PBEsol predicts that YAlO<sub>3</sub> [Pmc2<sub>1</sub>, no. 26] has a wavenumber of the lowest-lying optical phonon at the Brillouin zone centre (negative if imaginary) of 118.1 cm^-1, a relative permittivity ε<sub>r</sub> (electronic contribution, averaged over directions) of 4.016, an orientation-averaged phonon thermal conductivity at 300 K of 9.069 W/(m·K), an average κ<sub>L</sub> at 300 K (isotopically pure) of 9.072 W/(m·K) and a polarization-averaged long-wavelength refractive index of 2.004. As measured, YAlO3 (Pnma) has a refractive index of 1.95. As measured, YAlO3 (orthorhombic distorted perovskite (Pbnm), Pnma) has an electronic permittivity of 3.625 (single crystal, along b, 300 K, spectroscopic ellipsometry). As measured, YAlO3 (orthorhombic, Pnma) has a thermal conductivity of 11 W/(m K) (single crystal, 300 K, undoped).
PET-OMAD-S+D3(BJ) (machine-learned potential) gives RbKTiCl6 [I-4] a wavenumber of the lowest-lying optical phonon at the Brillouin zone centre (negative if imaginary) of 34.62 cm^-1.
rVV10 gives TiSe<sub>2</sub> [R3m, no. 160] a wavenumber of the lowest-lying optical phonon at the Brillouin zone centre (negative if imaginary) of 72.60 cm^-1.
MACE-MPA-0 (machine-learned potential) predicts that CaZn<sub>4</sub>O<sub>5</sub> [I4/mmm, no. 139] has a wavenumber of the lowest-lying optical phonon at the Brillouin zone centre (negative if imaginary) of -51.26 cm^-1.
PBEsol predicts that ZrSi3CGe3 [Pmm2] has a wavenumber of the lowest-lying optical phonon at the Brillouin zone centre (negative if imaginary) of -68.77 cm^-1.
SevenNet-l3i5 (machine-learned potential) predicts that Sr4ZnCuO6 [C2/m] has a wavenumber of the lowest-lying optical phonon at the Brillouin zone centre (negative if imaginary) of 100.2 cm^-1.
PBEsol predicts that SrGe<sub>4</sub>Se<sub>5</sub> [Immm, no. 71] has a wavenumber of the lowest-lying optical phonon at the Brillouin zone centre (negative if imaginary) of -86.03 cm^-1.
CHGNet 0.3.0 (machine-learned potential) gives K<sub>2</sub>Li<sub>2</sub>MoO<sub>4</sub> [C2/m, no. 12] a wavenumber of the lowest-lying optical phonon at the Brillouin zone centre (negative if imaginary) of 88.63 cm^-1.